First-principles data

Cu4Si [I4/m] was studied in GGA-PBEsol, where its c33 equals 209.6 GPa, its c44 equals 81.77 GPa, its Voigt-Reuss-Hill Poisson ratio ν_VRH equals 0.351, its vL (polycrystal) equals 5.443 km s⁻¹, its aggregate shear-wave velocity VS equals 2.604 km s⁻¹ and its elastic Debye temperature θD equals 386.7 K.
Within r²SCAN, a spinel MgSc₂Se₄(111) slab (terminated by a half layer of Sc, with Mg beneath) is found to have an occupied surface-state level above the bulk VBM of 0.38 eV and a mean tensile surface stress (τ11 + τ22)/2 of 0.2 N/m.
Within r²SCAN+rVV10, RbTiICl₄ [C2/m, no. 12] is found to have an EFG tensor eigenvalue Vzz for Rb of -2.18 ×10²¹ V/m², an electric field gradient asymmetry η at the rubidium nucleus of 0.31, an absolute value of the nuclear quadrupole coupling constant of rubidium of 7.02 MHz, a highest nuclear quadrupole resonance frequency of rubidium of 3.57 MHz, an EFG tensor eigenvalue Vzz for Ti of -1.30 ×10²¹ V/m² and an electric field gradient asymmetry η at the titanium nucleus of 0.16.
K₂Y₂ZrSe₆ [C2/m, no. 12] was studied in r²SCAN+rVV10, where its energy separation between the two highest valence bands equals 0.00 eV.
melt-quenched amorphous Ge₂₉.₇Ti₃.₇O₆₆.₇ was studied in r²SCAN+rVV10 (remark: a learned potential made the glass; this method failed its lab check; its conductivities tend to be low), where its Allen-Feldman thermal conductivity at 600 K equals 0.660 W/mK.
Y₃Ni₂RhIn₃ [P6̄2m, no. 189] was studied in r²SCAN, where its In 5s orbital occupancy per atom equals 1.1, its occupied In 5s band center relative to the Fermi level equals -5.97 eV, its In 5p orbital occupancy per atom equals 2.3 and its occupied In 5p band center relative to the Fermi level equals -2.43 eV.
N-type carriers in MgS [R3m, no. 160] was studied in r²SCAN + SOC, where its maximum power factor divided by relaxation time at 900 K with a Seebeck coefficient magnitude of at least 100 μV/K equals 11 ×10¹⁰ W/(m K² s).
Within r²SCAN, K₂BaMnV₂O₈ [P3̄m1, no. 164] ((112̄0) biaxial strain, ε = -1%) is found to have an average volume per atom of 14.6 Å3/atom. In experiments on unstrained K2BaMnV2O8 (P-3m1), the volume is 15.02 Å³/atom (293 K, diffraction).
Within r²SCAN+rVV10, Ag₃TeS₃I [R3m, no. 160] is found to have an energy above the convex hull of 21 meV atom⁻¹, an E_coh of 2.95 eV atom⁻¹, a density ρ of 5.37 g/cm3 and a formation energy with SOC of -0.102 eV atom⁻¹.
Within HSE06, a Hᵢ center in AgIn(SO₄)₂ [C2/m, no. 12] is found to have a (1+/1-) transition level above the valence band of 3.17 eV and a (1+/1-) transition level below the conduction band of 1.14 eV.
Within HSE06, the (Mg_B–B_N) defect complex in hexagonal BN (remark: B_N–Mg_B(-3) has rearranged away from the named sites; B_N–Mg_B(-3) may not be converged) is found to have a metastable (2-/3-) triple acceptor level above the valence band of 4.97 eV and a metastable (2-/3-) triple acceptor level below the conduction band of 0.58 eV.
LaCuPO [P4/nmm, no. 129] was studied in r²SCAN, where its partial DOS of La 5d states at EF per eV and La atom equals 0.095, its partial DOS of La 4f states at EF per eV and La atom equals 0.043, its partial DOS of Cu 3d states at EF per eV and Cu atom equals 0.32, its partial DOS of P 3p states at EF per eV and P atom equals 0.85 and its partial DOS of O 2p states at EF per eV and O atom equals 0.035.